HSE06 run on Ce2PuBr8 (C2/m) finished: computed band gap = 0.2 eV
HSE06 run on AgTeO2F (P21/m) finished: computed band gap = 3.1 eV
r2SCAN run on Al₂Pt₄MnV (#99) finished: computed band gap = 0.0 eV
r2SCAN run on InNb₄C₂P (#187), (11-20) surface plane, 8.0 Å film finished: computed band gap = 0.0 eV
SOGGA run on ordered TaTe₁.₂₅Se₀.₇₅ (#8) finished: computed band gap = 0.0 eV
r²SCAN+D3(BJ) run on C₂H₆Br₅SeTa (#36) finished: computed band gap = 2.3 eV
HSE06 run on Tm₄Te₄O₂₆S₄ (#2) (remark: 4f levels left out) finished: computed band gap = 5.2 eV
an optimally tuned hybrid with spin-orbit coupling run on GaGe₂Si₂As (#156) finished: computed band gap = 1.2 eV
LDA run on A15 Cr₃Ge, -0.5% uniaxial strain along [111] finished: computed band gap = 0.0 eV [lab value: unstrained Cr3Ge (A15, Pm-3n): band gap 0 eV (a metal, no gap)]
HSE06 run on Ru₂EuP₂ (#139) finished: computed band gap = 0.0 eV
r2SCAN run on GaKF₄ (#62) finished: computed band gap = 6.5 eV
HSE06 run on NiTl₃K₃F₈ (#166) finished: computed band gap = 4.4 eV
r2SCAN run on orthorhombic CdP₂, at 1 GPa finished: computed band gap = 1.6 eV [lab value: CdP2 (P43212) at ambient pressure: band gap 2.02 eV (single crystal, 293 K)]
r²SCAN50 run on CdAs₂ (#98), -1.6% uniaxial strain along [001] finished: computed band gap = 3.2 eV [lab value: unstrained CdAs2 (I4122): band gap 1.0 eV (298 K)]
v2-sregTM run on Cs₆O₂ClBr (#65), on the lattice of Rb6O2ClBr finished: computed band gap = 0.9 eV
PBEsol run on CsNa2Bi (Fm-3m) (remark: doubtful: the gap is so narrow that the bands may be crossed or inverted) finished: computed band gap = 0.1 eV